zinc-blende InSb (F-43m): theory against experiment

### C12
| source | value | notes |
|---|---|---|
| RPBE | 23.9 GPa | calculated |
| r2SCAN | 32.88 GPa | calculated |
| PBE | 28.18 GPa | calculated |
| HSE06 | 33.1 GPa | calculated |
| SCAN | 33.7 GPa | calculated |
| PBEsol | 33.66 GPa | calculated |
| r2SCAN+D4 | 35 GPa | calculated |
| LDA | 36.55 GPa | calculated |
| PBE+D3(BJ) | 33.46 GPa | calculated |
| HSE06+D3 | 40 GPa | calculated |
| PBE0 | 34.2 GPa | calculated |
| MS2 | 32.4 GPa | calculated |
| vdW-DF3-opt2 | 31 GPa | calculated |
| CHGNet 0.3.0 (machine-learned potential) | 39.44 GPa | calculated |
| expt. | 37.4 GPa | cubic |

### Thermal expansion at 300 K
| source | value | notes |
|---|---|---|
| PET-OMAD-S (machine-learned potential) | 0.214 10⁻⁶/K | calculated |
| r2SCAN+rVV10 | 5 10⁻⁶/K | calculated |
| PBEsol | 5.277 10⁻⁶/K | calculated |
| r2SCAN | 5.991 10⁻⁶/K | calculated |
| expt. | 5.04 10⁻⁶/K | I, single crystal, 300 K |
| expt. | 4.9 10⁻⁶/K | zincblende, 300 K |

### C44
| source | value | notes |
|---|---|---|
| PET-OMAD-S (machine-learned potential) | 30.72 GPa | calculated |
| PBE0 | 31.5 GPa | calculated |
| r2SCAN | 29.08 GPa | calculated |
| HSE06 | 30.7 GPa | calculated |
| PET-OMat-S+D3(BJ) (machine-learned potential) | 18.65 GPa | calculated |
| vdW-DF3-opt2 | 25.6 GPa | calculated |
| PBEsol | 26.67 GPa | calculated |
| PET-MAD-S 1.6 (machine-learned potential) | 28.92 GPa | calculated |
| MACE-MPA-0+D3(BJ) (machine-learned potential) | 26.3 GPa | calculated |
| SCAN | 29.6 GPa | calculated |
| PBEsol+D3(BJ) | 27.08 GPa | calculated |
| PBE | 25.32 GPa | calculated |
| SevenNet-l3i5 (machine-learned potential) | 14.56 GPa | calculated |
| PBE+D3 | 26.6 GPa | calculated |
| expt. | 30.71 GPa | single crystal, 300 K |

### Static dielectric constant
| source | value | notes |
|---|---|---|
| HSE06+D3 | 14.8 | calculated |
| HSEsol | 15.8 | calculated |
| HSE06 | 16.6 | calculated |
| expt. | 17.7 | zincblende, 300 K |

### Highest zone-center phonon (calculated without LO-TO splitting)
| source | value | notes |
|---|---|---|
| BEEF-vdW | 161 cm⁻¹ | calculated |
| revPBE+D3 | 177 cm⁻¹ | calculated |
| LDA | 179.8 cm⁻¹ | calculated |
| r2SCAN | 174 cm⁻¹ | calculated |
| vdW-DF-cx | 172 cm⁻¹ | calculated |
| PBEsol | 173.1 cm⁻¹ | calculated |
| RPBE | 158.3 cm⁻¹ | calculated |
| vdW-DF3-opt2 | 169 cm⁻¹ | calculated |
| optB88-vdW | 166 cm⁻¹ | calculated |
| HSE06 | 177 cm⁻¹ | calculated |
| PET-OMAD, harmonic, on a structure that the potential relaxed and DFT didn't | 175 cm⁻¹ | calculated |
| MS2 | 172 cm⁻¹ | calculated |
| PBE0 | 179 cm⁻¹ | calculated |
| PBE | 164.7 cm⁻¹ | calculated |
| expt. | 180 cm⁻¹ | zinc blende, Raman spectroscopy |
| expt. | 179.6 cm⁻¹ | zincblende, 300 K, polarized micro-Raman |
| expt. | 184.8 cm⁻¹ | - |
| expt. | 179.5 cm⁻¹ | 300 K, THz-TDS and far-FTIR reflectivity |

### Entropy at 300 K
| source | value | notes |
|---|---|---|
| r2SCAN | 87.24 J/(K mol InSb) | calculated |
| PET-OMAD-S (machine-learned potential) | 87.62 J/(K mol InSb) | calculated |
| PBEsol | 88.82 J/(K mol InSb) | calculated |
| expt. | 86.2 J/(mol K) | standard entropy, 298.15 K |
| expt. | 86.19 J/(mol K) | standard entropy, 298 K |

### Grüneisen parameter at 300 K
| source | value | notes |
|---|---|---|
| r2SCAN+rVV10 | 0.59 | calculated |
| PBEsol | 0.583 | calculated |
| r2SCAN | 0.687 | calculated |
| PET-OMAD-S (machine-learned potential) | 0.026 | calculated |
| expt. | 0.56 | high-temperature value, thermal expansion |
| expt. | 0.5 | 298 K |
| expt. | 0.8 | - |

### Heat capacity at 300 K
| source | value | notes |
|---|---|---|
| r2SCAN+rVV10 | 48.4 J/(K mol InSb) | calculated |
| r2SCAN | 48.52 J/(K mol InSb) | calculated |
| PET-OMAD-S (machine-learned potential) | 48.34 J/(K mol InSb) | calculated |
| PBEsol | 48.5 J/(K mol InSb) | calculated |
| expt. | 11.82 cal/(mol K) | heat capacity, 298 K |
| expt. | 49.1 J/(mol K) | heat capacity, 273.2 K |
| expt. | 49.5 J/(mol K) | heat capacity, 298.15 K |
| expt. | 49.2 J/(mol K) | heat capacity, zincblende, 300 K |

### Electronic dielectric constant
| source | value | notes |
|---|---|---|
| HSEsol | 14 | calculated |
| HSE06 | 14.5 | calculated |
| HSE06+D3 | 13.1 | calculated |
| HSE06, on the structure from r2SCAN+rVV10 | 14.08 | calculated |
| expt. | 15.7 | used at 9-11 um |
| expt. | 15.68 | 300 K, THz-TDS and far-FTIR reflectivity |
| expt. | 15.9 | - |
| expt. | 15.6 | cubic |

### Melting point
| source | value | notes |
|---|---|---|
| r2SCAN | 946.2 K | calculated |
| expt. | 796 K | - |